orthorhombic neodymium ultraphosphate
functional: DFT (r2SCAN)
occupation n_5d per Nd atom: 1.1
occupied Nd 5d band center relative to the valence band maximum: -3.65 eV
occupation n_3p per P atom: 1.1
occupied P 3p band center relative to the valence band maximum: -5.91 eV
occupation n_2p per O atom: 4.9
occupied O 2p band center relative to the valence band maximum: -3.00 eV

La₂ZnPdO₆ (lanthanum zinc palladium oxide) (P2₁/c)
functional: DFT (r2SCAN)
elastic stiffness constant C11: 249 GPa
elastic stiffness constant C12: 132 GPa
elastic stiffness constant C13: 135 GPa
elastic stiffness constant C22: 192 GPa
elastic stiffness constant C23: 115 GPa
elastic stiffness constant C33: 254 GPa

EuCdGeSe4 (Ama2), on the r2SCAN+rVV10 structure
functional: PBE0
calculated minimum direct energy gap: 2.27 eV
measured: band gap 2.25 eV

TaS2 (R-3m)
functional: hybrid DFT (HSE06)
density of states N(E) averaged over approximately E_F ± 0.4 eV: 0.395 states/eV per atom